Computed values

When orthorhombic BF4Rb [Pnma] is calculated with r2SCAN, the high-frequency dielectric constant ε∞ is 1.83, the ionic contribution to the dielectric constant is 3.06, the RI is 1.35, the optical birefringence is 0.003, the reflectance in the transparent region below the gap is 0.023 and the electronic contribution to the polarizability is 4.70 Å³ per formula unit. As measured, BF4Rb (Pnma) has a refractive index of 1.333 (at 589 nm).
When L12 ErPt3 is calculated with BEEF-vdW, the formation enthalpy is -1.1 eV/atom. Measurements on it find a formation enthalpy of -374.4 kJ/mol (powder, direct synthesis calorimetry).
When Al replacing Ge (Al_Ge) in post-perovskite GeMgO3 [Cmcm] is calculated with HSE06 (remark: further charges may be stable), the transition level ε(+1/0) measured from the VBM is 0.29 eV, the transition level ε(+1/0) measured down from the CBM is 4.44 eV, the transition level ε(0/−1) measured from the VBM is 0.89 eV and the transition level ε(0/−1) measured down from the CBM is 3.84 eV.
When the (10-10) surface of KNa2 [P63/mmc] (19.0 Å film) is calculated with HSE06, the calculated E_gap is 0.0 eV.
When monoclinic MoNb6 [C2/m] is calculated with r2SCAN, the cell parameter a is 10.38 Å, the cell length b is 3.266 Å, the c-axis lattice parameter is 7.353 Å, the D_calc is 8.800 g/cc, the mean distance to the closest neighbouring atom is 2.794 Å and the lattice parameter β (conventional cell) is 98.35 degrees.
We ran r2SCAN on tetragonal AmF8Rb3 [I4/mmm] and found that its electron DOS effective mass is 19 m₀, its effective density of states in the conduction band at 300 K is 2.1e+21 per cm³, its energy offset of the next same-spin conduction band is 0.00 eV, its spin splitting between the conduction band edges is 1.39 eV, its effective mass of a hole (m*h) is 15 m₀ and its hole DOS mass mdh is 9.3 m₀.
We ran HSE06 on rhombohedral BiO6PrRa2 [R-3] (remark: 4f levels left out) and found that its calculated smallest direct gap is 3.67 eV, its calculated fundamental gap including spin–orbit effects is 3.63 eV and its calculated minimum direct band gap with spin-orbit coupling is 3.69 eV.
We ran r²SCAN with HSE06 band edges on Mg replacing Na (Mg_Na) in monoclinic Na2O7Sb4 [C2/c] (growth conditions most conducive to defect formation) and found that its E_form at the VBM (q = +1) is -1.07 eV, its E_form at the VBM (q = 0) is 1.78 eV and its E_form at the VBM (q = -1) is 5.36 eV.
When Y4Bi2TeSe [P2/m] is calculated with r²SCAN+rVV10, the calculated fundamental gap including spin–orbit effects is 0.00 eV.
We ran r2SCAN on rhombohedral Fe8Mg3Zr [R3m] and found that its Zr atomic magnetic moment μ(Zr) is -0.77 μ_B.
When orthorhombic Mg2O3Sc [Immm] is calculated with r2SCAN, the relative mass increase Δm/m0 for the first Mg uptake step is 274.7 %.
When monoclinic AmI3O9 [P2_1/c] is calculated with r²SCAN shifted to the HSE06 gap, the refractive index at 589 nm for light polarized along b is 1.88, the n (λ = 589 nm, E at 35° to c) is 1.92 and the n (λ = 589 nm, E at 44° to a) is 1.97.